DFT results

[HISS] ThSi2-type YSi2 (I41/amd): volume = 18.9 Å³/atom; vs experiment: YSi2 (P6/mmm): volume 17.71 Å³/atom (diffraction)
[r2SCAN+rVV10] monoclinic CuAl (001) on top of cubic CaS (100) (remark: this method failed a lab check: work of separation): interfacial work of separation = 0.941 J m⁻²
[r2SCAN+U] CaMnO2Cl (C2/m): absolute value of eQV_zz/h at the manganese nucleus = 20.8 MHz, maximum manganese nuclear quadrupole resonance (NQR) frequency = 6.25 MHz, electric field gradient Vzz at Cl = -2.01 ×10²¹ V/m², (Vxx − Vyy)/Vzz at the Cl site = 0.76, absolute value of eQV_zz/h at the chlorine nucleus = 3.97 MHz, maximum chlorine nuclear quadrupole resonance (NQR) frequency = 2.17 MHz
[r2SCAN+rVV10] SrIrGe (P4/nmm): distance to the convex hull = 17 meV per atom, E_coh per atom = 5.18 eV per atom, crystallographic density Dx = 8.15 g/cc, formation energy per atom including spin-orbit coupling = -0.633 eV per atom
[r2SCAN+rVV10] GaSr₂N (Pnma, no. 62): shortest Ga–N distance = 1.93 Å, shortest Sr–N distance = 2.57 Å
[r2SCAN and r2SCAN+rVV10] Sr₄BaTe₅ (I4/mmm, no. 139): static dielectric constant ε0 = 10.6
[DFT (r2SCAN)] Ca2(PO4)Cl (Pbcm), at 600 K: lattice component of thermal conductivity (κl) = 1.7 W/(m K), lattice contribution to thermal conductivity in the isotopically pure limit = 1.7 W/(m K), phonon thermal conductivity κph in grains of size 100 nm = 1.6 W/(m K), lattice contribution to the thermal diffusivity = 0.66 mm²/s, heat capacity at constant volume (Cv) = 2.56 MJ/(m³ K), heat-capacity-weighted phonon–phonon linewidth in per cent of frequency = 4.6
[DFT (r2SCAN)] Zn₃CdSe₂Te₂ (R3m, no. 160), +2.25% axial strain along [112̄0] at fixed cross-section: calculated bandgap = 0.41 eV
[DFT (r2SCAN)] La2Pt3AgAs4 (P-4m2): calculated bandgap = 0.00 eV
[hybrid DFT (HSE06)] sapphire (alumina), (Mg_Al–Cuᵢ) defect complex (remark: Mg_Al–Cu_i(+2) can rearrange into a lower defect; Mg_Al–Cu_i can rearrange into a lower defect): net spin moment at charge +2 = 2 Bohr magnetons
[DFT (r2SCAN)] Cu₃Ba₆N₅ (P4₂mc, no. 105): bulk modulus B = 55 GPa
[DFT (r2SCAN)] Sc3Mg2Ru (Cmmm): optical reflectivity R at 450 nm = 49 %, optical reflectivity R at 550 nm = 55 %, optical reflectivity R at 633 nm = 56 %, optical reflectivity R at 650 nm = 56 %
[dielectric-dependent PBE0] ZrO₂/Si stack (remark: a learned potential made the glass; this method failed its lab check): calculated gate dielectric bandgap = 5.448 eV
[r2SCAN shifted to the HSE06 gap] VNaP₂S₆ (Fdd2, no. 43): calculated onset–gap separation (E_onset − E_gap) = 0.09 eV, direct absorption onset at α = 10 μm⁻¹ = 3.31 eV, α at 589 nm (direct transitions only) = 0.00 per μm, maximum theoretical PV efficiency for a 0.5-micrometer-thick absorber (direct absorption only) = 9.7 %
[Boltzmann equation in r2SCAN+U] Ni2Pd3O8 (R-3m), temperature: 300 (remark: without scattering by spins): r2SCAN+U direction-averaged lattice thermal conductivity κL at 300 K = 14.5 W/(m K), r2SCAN+U BTE phonon thermal conductivity κph in the direction of poorest heat conduction at 300 K = 6.52 W/(m K), lattice thermal conductivity anisotropy κ_max/κ_min at 300 K (r2SCAN+U, BTE) = 2.85
[r2SCAN+rVV10] monolayer GaTe on ZrSiS: ideal work of separation (unrelaxed) = 0.289 J m⁻², interlayer distance = 3.285 Å, contact work function = 4.808 eV, vacuum-level shift ΔE_vac upon sheet adsorption = -0.123 eV
[hybrid DFT (HSE06)] wurtzite GaN (P63mc), O on N's site next to interstitial H: metastable (2+/+) level relative to the valence band maximum = 2.93 eV, metastable (2+/+) level's depth below the conduction band minimum = 0.27 eV, metastable (+/0) level relative to the valence band maximum = 1.24 eV, metastable (+/0) level's depth below the conduction band minimum = 1.95 eV
[DFT (r2SCAN)] Zn₃CuLa₂ (Pmm2, no. 25): volume = 22.1 Å³/atom
[r2SCAN+rVV10] tetragonal NbGa₃ (101) on top of hexagonal C (0001): interfacial work of separation = 0.37 J m⁻², shortest interatomic distance across the interface = 3.23 Å, V_CPD = -0.05 eV
[DFT (r2SCAN)] NiAs-type BiRh, V_Rh⁰, at the Rh-rich extreme: formation energy before relaxation = 0.34 eV, ΔM_tot = 0.0 Bohr magnetons
[r2SCAN with HSE06 band edges] Bi₆MgO₁₆S₂ (C2, no. 5), Fe_Mg, growth conditions giving the lowest defect formation energy: charge-state +2 formation energy (EF at the VB maximum) = -3.02 eV, charge-state +1 formation energy (EF at the VB maximum) = -2.35 eV, charge-state 0 formation energy (EF at the VB maximum) = 0.08 eV, charge-state -1 formation energy (EF at the VB maximum) = 4.66 eV, charge-state -3 formation energy (EF at the VB maximum) = 13.07 eV, charge-state -4 formation energy (EF at the VB maximum) = 17.94 eV
[DFT (r2SCAN)] TiS (P63/mmc): volume = 14.8 Å³/atom; vs experiment: volume 15.18 Å³/atom (diffraction)
[DFT (r2SCAN)] La3Ru4Sn13 (Pm-3n), (100) surface, ending in La2Sn5 over 2 Sn: electron work function = 3.71 eV
[DFT (LDA)] K2Pd3Te4 (Fmmm), (001) surface, 6.7 Å film: surface EA = 3.06 eV
[DFT (r2SCAN)] FeMnV₂ (P4/mmm, no. 123): interband ε2 averaged over 800–2500 nm = 32
[r2SCAN with HSE06 band edges] spinel magnesium scandium selenide, Zn_Sc (remark: further charges may be stable): unpaired-electron count n_unp at a net charge of 0 = 1, unpaired-electron count n_unp at a net charge of -1 = 0.00
[DFT (r2SCAN)] AlAuHo (Pnma, no. 62): product of resistivity and electron mean free path along the least favourable axis = 30.7 ×10⁻¹⁶ Ω m²
[MACE-MPA-0 (machine-learned potential)] TlKRb₂Br₄ (P2/m, no. 10) (remark: without LO-TO splitting): top zone-centre optical mode = 104 cm-1
[DFT-PBEsol] In₃Mg (Pm3̄m, no. 221): density of states N(E) averaged over approximately EF ± 0.2 eV = 0.387 states/eV per atom, free-carrier plasma energy averaged over all directions = 8.661 eV, directionally averaged resistivity–mean free path product = 9.542 10⁻¹⁶ Ω m²
[HSE06 + SOC] PtGeSe₄ (C2/m, no. 12), hole transport: thermopower S with 1e+18 carriers/cm³ at 300 K = 444 μV/K, thermopower S with 1e+19 carriers/cm³ at 300 K = 250 μV/K, thermopower S with 1e+20 carriers/cm³ at 300 K = 88 μV/K, thermopower S with 1e+21 carriers/cm³ at 300 K = 27 μV/K
[r2SCAN+rVV10] cubic GaP (110) on top of cubic AlSb (110): interfacial work of separation = 0.863 J m⁻², shortest interatomic distance across the interface = 2.39 Å, interfacial dipole energy = 0.123 eV
[DD-RSH-CAM] CdAg₄Si₂S₇ (Cc, no. 9), V_Ag, position 4a, x/a = 0.22, y/b = 0.3, z/c = 0.08: (+/-) level relative to the valence band maximum = 0.64 eV, (+/-) level's depth below the conduction band minimum = 2.27 eV